Computed values

A neutral In vacancy (site 1 of 4) in In2GaP2As in Cm (36-atom cell, from the pure elements) was studied in DFT-PBEsol (remark: doubtful: it relaxed to a cell whose proportions differ from the given one's by over 8%), where its defect formation energy equals 4.04 eV.

CoPS in Pca21 was studied in DFT-r2SCAN, where its bulk over shear modulus equals 1.15, its longitudinal sound speed equals 8.17 km/s, its transverse sound speed equals 5.19 km/s, its mean sound speed equals 5.70 km/s, its Debye temperature equals 719 K and its minimum lattice thermal conductivity equals 1.9 W/(m K).

A S interstitial in Ga$_2$TeS$_2$ in I4$_1$md (in the growth that favours it most) was studied in r2SCAN+rVV10 with HSE06 band edges, where its formation energy with Fermi level at valence band top (charge +2) equals 0.83 eV, its formation energy with Fermi level at valence band top (charge +1) equals 0.78 eV, its formation energy with Fermi level at valence band top (charge 0) equals 1.18 eV, its formation energy with Fermi level at valence band top (charge -1) equals 3.80 eV and its formation energy with Fermi level at valence band top (charge -2) equals 6.14 eV.

BaVNiP$_2$ in I$\bar{4}$m2 (-2% biaxial strain in the (001) plane) was studied in PBEsol+DMFT, where its largest lasting moment of a d shell in the paramagnet equals 0.722 μB, its largest instantaneous moment of a d shell equals 1.969 μB and its mass enhancement of the quasiparticles equals 1.646.

KPtNpS$_3$ in Cmcm was studied in DFT-r2SCAN, where its field gradient Vzz (K) equals 0.78 ×10²¹ V/m², its field gradient's asymmetry (K) equals 0.21, its quadrupole coupling size (K) equals 1.14 MHz and its highest NQR line (K) equals 0.574 MHz.

Mg2AgSn2 in Cmmm was studied in DFT-r2SCAN, where its permittivity at 633 nm (ε1) equals -30 and its permittivity at 633 nm (ε2) equals 9.9.

Within DFT-r2SCAN, La$_5$Pb$_3$ in P6$_3$/mcm is found to have a net spin moment (with spin-orbit coupling) of 2.96 μB per formula unit.

Within r2SCAN+SOC, electrons in alpha-NbO2 in I41/a (remark: The undoped crystal's own electrons and holes change the coefficient by 10 μV/K or more up to 10¹⁹ per cm³ at 600 K and up to 10²⁰ at 900 K, and the second set's often at heavier doping and lower temperature too. Those values hang on the gap, and on giving electrons and holes the same relaxation time. r2SCAN usually makes a gap too narrow. HSE06 gives these bands a gap of 1.49 eV) is found to have a highest power factor over relaxation time (300 K) of 17 ×10¹⁰ W/(m K² s), a highest power factor over relaxation time (600 K) of 28 ×10¹⁰ W/(m K² s) and a highest power factor over relaxation time (900 K) of 31 ×10¹⁰ W/(m K² s).

LaCuTe$_2$ in P$\bar{4}$2$_1$m was studied in r2SCAN+rVV10, where its nearest neighbours (Cu–Te) equals 2.76 Å and its nearest neighbours (La–Te) equals 3.08 Å.

Hf$_2$Ni$_2$Pd in P4/mbm was studied in DFT-r2SCAN, where its shear modulus equals 63.3 GPa, its Young's modulus equals 169 GPa, its Poisson ratio equals 0.34, its density equals 12.4 g/cm³, its hydrostatic bulk modulus equals 173 GPa and its universal anisotropy index equals 0.20.

Within r2SCAN+rVV10 with HSE06 band edges, ZrMo$_2$ (111) [Fd$\bar{3}$m] on Bi$_2$Se$_3$ (0001) [R$\bar{3}$m] (remark: this method failed a lab check: a barrier's change between two metals on one substrate) is found to have a hole barrier of 0.90 eV.

Cs$_6$OSe$_2$ in P$\bar{3}$m1 was studied in DFT-PBEsol (remark: doubtful), where its hole mass (harmonic mean over directions) equals 1.331 m_e.

K$_2$SrCdSb$_2$ in Pmc2$_1$ was studied in r2SCAN+rVV10, where its energy of formation equals -0.78 eV/atom.

SrCa$_3$Hg$_8$ in Cm was studied in DFT-r2SCAN (remark: doubtful), where its density of states within about 0.4 eV of the Fermi level equals 0.482 states/eV per atom and its highest zone-centre vibration of the computed cell equals 188.6 cm⁻¹.

Within DFT-r2SCAN, Zr2TaNbO8F2 in P2 (+2.25% biaxial strain in the (001) plane, other dimensions held) (remark: without LO-TO splitting) is found to have a top optical phonon of 880 cm-1.

Within r2SCAN+U, AcPuO5 in Immm is found to have a nearest neighbours (Pu–O) of 1.86 Å and a nearest neighbours (Ac–O) of 2.50 Å.

In2Bi in Immm was studied in r2SCAN+rVV10, where its permittivity at 633 nm (ε1) equals -26 and its permittivity at 633 nm (ε2) equals 20.

LiAgPb$_2$Br$_6$ in R3 was studied in MACE-MPA-0 (machine-learned potential), where its shear modulus (Hill average) equals 5.39 GPa, its Young's modulus (Hill average) equals 14.89 GPa, its elastic constant C11 equals 29.83 GPa, its elastic constant C12 equals 20.02 GPa, its elastic constant C13 equals 15.93 GPa and its elastic constant C33 equals 25.76 GPa.

Within MVS, Fe9Sn2Si in Immm is found to have a density of states within about 0.4 eV of the Fermi level of 0.706 states/eV per atom, a spin polarisation near the Fermi level of -53.47 % and a largest spin moment on one atom of 2.786 μB.

In$_2$CuO$_4$ in P4/ncc was studied in HISS (remark: not the ground state), where its volume equals 11.8 Å³/atom. As measured, In2CuO4 (I4/mmm) has a volume of 13.51 Å³/atom (diffraction).

Within DFT (LDA), TaCoAl$_5$ in P4/mmm is found to have a calculated band gap of 0.00 eV.

Within DFT-r2SCAN, KNpF$_6$ in P$\bar{3}$1c is found to have a net moment of 0.25 μB/atom.

Within DFT-PBEsol, the (11$\bar{2}$0) MgYbGa$_4$ surface in P$\bar{6}$m2 (10.9 Å film) is found to have a work function of 4.06 eV.

Electron carriers in SrAu$_2$O$_4$ in I4$_1$/a was studied in HSE06+SOC, where its highest power factor over relaxation time (300 K) equals 8.1 ×10¹⁰ W/(m K² s), its highest power factor over relaxation time (600 K) equals 16 ×10¹⁰ W/(m K² s) and its highest power factor over relaxation time (900 K) equals 19 ×10¹⁰ W/(m K² s).

Within r2SCAN+rVV10 with HSE06 band edges, substitutional Ba on the Cs site in CsTmZnSe$_3$ in Cmcm (in the growth that favours it most) is found to have a formation energy with Fermi level at valence band top (charge +1) of -0.98 eV and a formation energy with Fermi level at valence band top (charge -1) of 4.49 eV.

a Mo$_3$Si/InP (110) Schottky junction was studied in DFT-r2SCAN, where its interface energy equals 1.46 J/m².

Substitutional Zr on the Dy site in NaDySe$_2$ in R$\bar{3}$m was studied in r2SCAN+rVV10 with HSE06 band edges (remark: further charges may be stable), where its emission width at 300 K (hole capture at charge 0) equals 0.33 eV.

Within r2SCAN+rVV10, CdS (110) [F$\bar{4}$3m] with a Gd$_3$NbO$_7$ (100) [Cmcm] overlayer is found to have a shortest distance across of 2.20 Å.

Hf4MnFe3 in P4/mmm (at 8 GPa) was studied in DFT (LDA), where its net moment equals 0.00 μB/atom.

Within DFT-PBEsol, BiSbTe$_2$O$_7$ in C2 (remark: doubtful) is found to have a hole mass (harmonic mean over directions) of 1.770 m_e.

Within WC, Hf$_2$ZrSiO$_8$ in P$\bar{4}$2m (remark: doubtful: it includes the strain energy of another functional's geometry) is found to have an energy of formation of -3.56 eV/atom.

Within DFT-r2SCAN, the (101) surface of Y2RhSb in Pnma is found to have a work function of 3.67 eV.